Calculated properties

* PrPaB4C4 (space group P4/m): PBEsol, at 300 K with vibrations volume at 300 K with vibrations by PBEsol 10.57 Å³ per atom
* TbNi2P2 (terbium nickel phosphide) (space group I4/mmm, #139): PBEsol, at 300 K with vibrations volume at 300 K with vibrations by PBEsol 13.85 Å³ per atom; vs expt.: volume 14.01 Å³/atom (diffraction)
* CuSi2P3 (space group Imm2, #44): PBEsol, at 300 K with vibrations volume at 300 K with vibrations by PBEsol 17.81 Å³ per atom
* NaLi2Br3 (sodium lithium bromide) (space group P-3m1, #164): PBEsol, at 300 K with vibrations volume at 300 K with vibrations by PBEsol 22.88 Å³ per atom
* oldhamite (calcium sulphide): PBEsol, at 300 K with vibrations volume at 300 K with vibrations by PBEsol 22.67 Å³ per atom; vs expt.: volume 23.03 Å³/atom (diffraction)
* LaNiSb (space group P63/mmc): PBEsol, at 300 K with vibrations volume at 300 K with vibrations by PBEsol 23.17 Å³ per atom
* Rh2Te3 (rhodium telluride) (space group R-3, #148): PBEsol, at 300 K with vibrations volume at 300 K with vibrations by PBEsol 22.53 Å³ per atom
* GdFe3B2 (gadolinium iron boride) (space group P6/mmm, #191): PBEsol, at 300 K with vibrations volume at 300 K with vibrations by PBEsol 11.00 Å³ per atom
* OsTbPO (space group P4/nmm, #129): PBEsol, at 300 K with vibrations volume at 300 K with vibrations by PBEsol 15.51 Å³ per atom
* AgHf4N3 (space group R-3m): PBEsol, at 300 K with vibrations volume at 300 K with vibrations by PBEsol 13.65 Å³ per atom
* ScTcB2 (scandium technetium boride) (space group Pnma, #62): PBEsol, at 300 K with vibrations volume at 300 K with vibrations by PBEsol 11.31 Å³ per atom
* K4BaP2 (potassium barium phosphide) (space group R3m, #160): PBEsol, at 300 K with vibrations volume at 300 K with vibrations by PBEsol 33.91 Å³ per atom
* intermetallic HfZr5 (space group P-62m, #189): PBEsol, at 300 K with vibrations volume at 300 K with vibrations by PBEsol 22.46 Å³ per atom